DFT results

Task: estimate the r2SCAN+rVV10 result for Ga2HgPo4 [I-4, tetragonal].
Answer: calculated bandgap 0.1 eV

Q: What does HSE06 give for aluminium orthophosphate (AlPO4) [P21, monoclinic] ((001) plane strained biaxially by -1.2%)?
A: The calculated bandgap is 7.4 eV.
As measured, unstrained AlPO4 (phase not stated) has an optical gap of 8.1 eV.

Task: estimate the GGA-PBEsol result for Ga2In2B2AsSb5 [Pmm2] (at 1.5 GPa).
Answer: calculated bandgap 0.0 eV

Task: estimate the r²SCAN result for Ga4N2PAs [Amm2, orthorhombic].
Answer: calculated bandgap 0.0 eV

Q: What does B3PW91 give for ordered Mg0.5Cd0.5O [R-3m, rhombohedral]?
A: The calculated bandgap is 3.2 eV.

Task: estimate the HSE06 result for GaAl3Sb4 [P-43m].
Answer: calculated bandgap 1.1 eV

Q: What does HSE06 give for ordered Mg0.75Zn0.25O [Cmmm, orthorhombic] (pressurized to 8 GPa)?
A: The calculated bandgap is 5.6 eV.

Q: What does GGA-PBEsol give for Cu2YLaSi2 [P-3m1, trigonal]?
A: The calculated bandgap is 0.0 eV.

Q: What does GGA-PBEsol give for barium disulfide (BaS2) [Immm, orthorhombic] (remark: doubtful: two programs disagree under PBEsol)?
A: The calculated bandgap is 0.7 eV.
In experiments on BaS2 (C2/c), the band gap is 2.72 eV (nanostructure, diffuse reflectance).

Q: What does HSE06 give for MnKP [P4/nmm, tetragonal]?
A: The calculated bandgap is 2.0 eV.

Task: estimate the B3LYP result for ScAgS2 [P3m1, trigonal].
Answer: calculated bandgap 3.1 eV

Q: What does LDA give for delta-SnAu (+1% uniaxial deformation along [11-20], cell otherwise fixed)?
A: The calculated bandgap is 0.0 eV.
As measured, unstrained SnAu (B8_1, P63/mmc) has a band gap of 0 eV (a metal, no gap).